Calculated properties

Crystal & Space group & Case & Method & Remark & Result & experiment \\
\hline
NaZnMoO$_{4}$(OH) & P2$_{1}$2$_{1}$2$_{1}$ & - & r²SCAN+rVV10 & - & volume 12 Å³ per atom & NaZnMoO4(OH) (Pnma): volume 12.46 Å³/atom (diffraction) \\
Ti$_{2}$Fe$_{2}$H & Pmma & - & DFT (r2SCAN) & - & energy of formation -0.2 eV per atom & - \\
W$_{6}$FeP$_{2}$ & P-4m2 & - & DFT (r2SCAN) & - & net moment 0.0 μB per atom & - \\
Hf$_{3}$C$_{2}$N(001) slab & I4/mmm & 6.9-Å-thick slab & MACE-MPA-0 (machine-learned potential) & - & surface energy 1.9 J/m² & - \\
CuIrS3 & Cmc21 & - & DFT (r2SCAN) & - & net moment 0.0 μB per atom & - \\
NaCd$_{3}$Sn & I4/mmm & - & DFT (r2SCAN) & - & volume 25 Å³ per atom & - \\
GaSb (dopant: Zn, doping density: 10^18.77/cm³, growth: 520 °C at anion share 0.5) & - & - & HSE (33% exact exchange) defect energies in mass action & - & log10 of the holes per cm³ 18.77; log10 of the solubility per cm³ 20.37; supersaturation -0.654 eV & - \\
0.8 µm GaIn$_{3}$As$_{2}$P$_{2}$ film with a doping density of 1 × 10^15 cm^-3 & - & - & DFT (PBEsol) & - & energy above the binaries 31.2 meV per atom & - \\
ScPtAs & Pnma & - & DFT (PBE) & - & volume 17 Å³ per atom & - \\
Bi$_{2}$HgSe$_{2}$Cl$_{4}$ & C2/m & - & PBEsol, of the electrons alone, at long wavelengths & - & refractive index 2.684; birefringence 0.491 & - \\
copper monochloride & P4$_{2}$/ncm & two-dimensional crystal, 1 layer thick & PBE+D3(BJ) & - & cleavage energy 0.3 J/m² & - \\
In$_{2}$NP & P-4m2 & - & PBE+D3(BJ) & - & theoretical band gap 0.0 eV & - \\
ThCu$_{2}$ & P6/mmm & - & DFT (r2SCAN) & - & net moment 0.0 μB per atom & - \\
caesium hexafluoroaluminate & Fm-3m & - & PBE0 & - & energy of formation -3.3 eV per atom & - \\
half-Heusler YNiSb & - & (001) in-plane biaxial strain of +2.4% & PET-OMAD-S (machine-learned potential) & - & volume 21 Å³ per atom & unstrained YNiSb (F-43m): volume 20.96 Å³/atom (diffraction) \\
PdNi$_{3}$Si$_{4}$ & Pm & - & GFN1-xTB (tight binding) & doubtful: it relaxed to a cell whose proportions differ from the given one's by over 8% & bulk modulus 102 GPa & - \\
ordered ScIn$_{0.5}$Ga$_{0.5}$O$_{3}$ & P-6m2 & - & GW (G0W0 from PBEsol) & - & theoretical smallest direct gap 4.111 eV & - \\
Hf2TiS3Se3 & Cm & sheet, 1 layer & GLLB-SC & - & theoretical smallest direct gap 0.850 eV & - \\
crystal of ZnSe grown under hydrogen at 10^0 bar, anion share 0.25 and a temperature of 1000 °C, with nitrogen doping of 10^17.25 per cm³ & - & - & r²SCAN & - & log10 of the holes per cm³ 17.13; supersaturation -0.448 eV & - \\
ZrTaC$_{2}$ & P4/mmm & 1/1 superlattice & DFT (r2SCAN) & - & resistivity times mean free path, ρλ (along c) 9.250 10⁻¹⁶ Ω m² & - \\
HfSe3 & P21/m & - & r²SCAN+rVV10, averaged at 300 K & - & mean hole mass 0.71 mₑ & hole mass 0.27 m_e (along b, nano-ARPES) \\
LiPt2Al & I4/mmm & - & phonons alone in PBEsol, at 300 K & - & mean free path of electrons at 300 K 51.0 nm & - \\
α-molybdenum diboride & P6/mmm & - & PET-OMat-S (machine-learned potential) & - & volume 9 Å³ per atom & volume 8.27 Å³/atom (diffraction) \\
CuGaAl & P4mm & - & r²SCAN, for the best-conducting or the mean polarisation & above a zero of ε1 at 1.61 eV that is too damped to count & energy of the lowest plasmon for the best-conducting or the mean polarisation 15.08 eV & - \\